First-principles data

TiCrPt$_6$ (space group P4/mmm, #123); DFT-r2SCAN; magnetic moment per atom: 0.41 μB/atom
NaLa$_4$InGe$_2$Te$_3$ (space group P3m1, #156); DFT-r2SCAN; magnetic moment per atom: 0.00 μB/atom
SrMnIrO$_6$ (space group P312, #149); r2SCAN+U; magnetic moment per atom: 0.00 μB/atom
Zr$_3$Fe$_8$Zn (space group R3m, #160), (11-20)-layered antiferromagnetic order; DFT-PBEsol; magnetic moment per atom: 0.03 μB/atom
Na$_3$BiCr$_2$S$_6$ (space group C2/m, #12); DFT-r2SCAN; magnetic moment per atom: 0.50 μB/atom
Ti$_4$Mn$_3$Co (space group Pmmm, #47); DFT-r2SCAN; magnetic moment per atom: 0.39 μB/atom
CdCoNiPb (space group F-43m, #216); LAK; magnetic moment per atom: 0.45 μB/atom
Ag8BAs7Se16 (space group P-1); r2SCANh; magnetic moment per atom: 0.00 μB/atom
D022 VPt$_3$ (space group I4/mmm, #139), (110)-layered antiferromagnetic order; TM; magnetic moment per atom: 0.00 μB/atom [experimental value: VPt3 (I4/mmm): saturation moment per atom 0.025 μB (4.2 K, high-field magnetization to 150 kOe)]
double perovskite cesium sodium iron chloride (space group Fm-3m, #225); r2SCAN+U+rVV10 (remark: in its own antiferromagnetic order); magnetic moment per atom: 0.00 μB/atom
As2 Ba1 Cr1 Cu1 (space group I-4m2); DFT-r2SCAN; magnetic moment per atom: 0.60 μB/atom
zinc silicate-III (space group Pnma, #62); r2SCAN+rVV10; magnetic moment per atom: 0.00 μB/atom